First-principles data

Calculations on monoclinic NaSc2O2(PO4) (P21/c, No. 14) (ISPIN = 1) with r2SCAN+rVV10 yield a formation energy of -3.21 eV atom⁻¹.
Calculations on monoclinic In2Se2S (C2/m, No. 12) with r2SCAN+rVV10 yield a stiffness matrix element C11 of 27.8 GPa, a stiffness matrix element C12 of 9.9 GPa, a stiffness matrix element C13 of 5.1 GPa, a stiffness matrix element C22 of 83.8 GPa, a stiffness matrix element C23 of 15.3 GPa and a stiffness matrix element C33 of 77.9 GPa.
With HSE, we obtain for orthorhombic Rb3NbS4 (Pnma, No. 62) a theoretical direct band gap of 3.42 eV and a theoretical band gap including spin-orbit coupling of 3.42 eV.
Calculations on a silicon atom occupying an aluminum lattice site in monoclinic CuAlTeSe (Cc, No. 9) with r2SCAN with HSE06 band edges yield a (+1/0) CTL above the VBM of 1.43 eV, a (+1/0) CTL below the CBM of 0.73 eV, a (0/-1) CTL above the VBM of 1.47 eV and a (0/-1) CTL below the CBM of 0.69 eV.
Calculations on tetragonal Ga4AsBi3 (I-42m, No. 121) with r²SCAN yield an average DOS within approximately ±0.2 eV of the Fermi level of 0.026 states/eV per atom.
With HSE, we obtain for tetragonal Rb2KTaSe4 (I-42m, No. 121) a theoretical direct band gap of 2.88 eV, a theoretical band gap including spin-orbit coupling of 2.80 eV and a theoretical SOC-corrected minimum direct gap of 2.80 eV.
With r²SCAN, we obtain for monoclinic NbSb3O8 (Pc, No. 7) an electron mass parallel to the a-axis of 0.48 m₀, an effective electron mass in the b direction of 0.62 m₀ and an effective mass of electrons along the ab-plane normal of 1.4 m₀.
As measured, RuAl2 (Fddd) has a Debye temperature of 520 K (orthorhombic TiSi2 type, ceramic, from elastic constants, ultrasonic pulse echo). With r²SCAN, we obtain for TiSi2-type RuAl2 a mean vibrational frequency of 275 cm-1, a Debye characteristic temperature from the first moment of the phonon spectrum of 528 K, a largest phonon DOS gap of 0 cm-1, a zero-point energy of 51.2 meV/atom and a specific isochoric heat capacity cv at T = 298 K of 0.413 J/(g K).
With LDA, we obtain for tetragonal Al2GeSe (I-42d, No. 122) an elastic modulus C13 of 46.34 GPa, an elastic modulus C33 of 97.70 GPa, an elastic modulus C44 of 43.45 GPa, a Hill-averaged Poisson ratio of 0.270, a longitudinal acoustic velocity (polycrystalline average) of 5.406 km s⁻¹ and a transverse acoustic velocity vT in polycrystalline form of 3.033 km s⁻¹.
With r2SCAN+rVV10, we obtain for LuAgP2S6 (P-31c) an energy above the convex hull of 0.0 meV/atom, a cohesive energy (E_coh) of 4.15 eV atom⁻¹ and a volumetric mass density of 4.07 g/cm3.
With r²SCAN, we obtain for orthorhombic Y2MgNi2 (Cmmm, No. 65) a n(Y 4d) per atom summed over filled states of 2.3, a normalized first moment of the occupied Y 4d projected density of states about EF of -1.92 eV, a n(Ni 3d) per atom summed over filled states of 8.9 and a normalized first moment of the occupied Ni 3d projected density of states about EF of -1.86 eV.
With SevenNet-0 (machine-learned potential), we obtain for PtNi4 (I4/m) (-1.5% uniaxial strain along [110]) a lowest Γ-point phonon frequency excluding acoustic modes (imaginary reported as negative) of 129.8 cm-1.
With OFR2, we obtain for monoclinic RbLiZnS2 (C2/c, No. 15) (under biaxial strain of +3% in the (100) plane) a cell volume per atom of 22.3 A^3/atom.
With r²SCAN, we obtain for the 99Ru Mössbauer spectrum of ScRu4Sn6 (I-42m) a Ru isomer shift relative to Ru metal of -0.50 mm/s, a ruthenium nuclear quadrupole coupling e²Qq of 0.50 mm/s, a zz component of the Ru electric-field-gradient tensor in its principal axis system of 6.41 ×10²¹ V/m² and an asymmetry parameter of the electric field gradient at Ru of 0.40.
Calculations on α-Ga2O3 (0001) covered by C49-TiSi2 with r²SCAN yield an interfacial energy σ of -2.62 J/m^2.
Calculations on the (100) surface plane of tetragonal Ag5F4Br (I4/m, No. 87) (7.8-Å-thick slab) with HSEsol (remark: doubtful: the cells may differ in a second way, such as a distortion that only some of them made, so their differences needn't come from the stated change) yield a theoretical VBM–CBM gap of 2.07 eV.
Calculations on CaMg2Cu3 (P4/mmm) with GGA-PBEsol yield a formation energy of -0.02 eV atom⁻¹.
With r²SCAN, we obtain for rhombohedral Sc2InSe (R3m, No. 160) a NN Sc–Se separation of 2.65 Å and a NN Sc–In separation of 3.10 Å.
With r2SCAN with HSE06 band edges, we obtain for a nitrogen atom occupying an oxygen lattice site in monoclinic Sr2Bi2O5 (P21/m, No. 11) (2e site (0.52, 0.25, 0.75)) a ZPL (e⁻ capture at q = 0) of 1.87 eV, a Franck-Condon shift dFC for capture of an electron by a center of charge 0 of 0.65 eV, an average phonon energy for electron capture in charge state 0 of 38 meV, a lower bound to the Huang-Rhys S factor for electron capture at a centre in charge state 0 of 17.0, a classical CC-diagram barrier to nonradiative electron trapping by a defect of charge 0 of 0.57 eV and an emission peak energy for radiative electron capture in charge state 0 of 1.22 eV.
With HISS, we obtain for hexagonal MgPd2Zn3 (P6/mmm, No. 191) a lowest Γ-point phonon frequency excluding acoustic modes (imaginary reported as negative) of 34.45 cm-1.
Calculations on monoclinic V3GaO8 (Cm, No. 8) with r2SCAN+D3(BJ) yield a net magnetization of 0.17 μB/atom.
With HSE, we obtain for a barium atom occupying a hafnium lattice site adjacent to an indium atom occupying a hafnium lattice site in monoclinic hafnium oxide (remark: the host may rearrange around Ba_Hf–In_Hf(0)) a net spin magnetic moment ms at defect charge 0 of 1 μB.
With r2SCAN + spin-orbit coupling, we obtain for electron transport in trigonal InGeSe3 (P-31m, No. 162) a thermopower S with 1e+18 carriers/cm³ at 600 K of -338 μV/K, a thermopower S with 1e+19 carriers/cm³ at 600 K of -157 μV/K and a thermopower S with 1e+20 carriers/cm³ at 600 K of -53 μV/K.
With r2SCAN+rVV10, we obtain for rhombohedral Sc7NBr12 (R-3, No. 148) a NN Sc–N separation of 2.23 Å and a NN Sc–Br separation of 2.67 Å.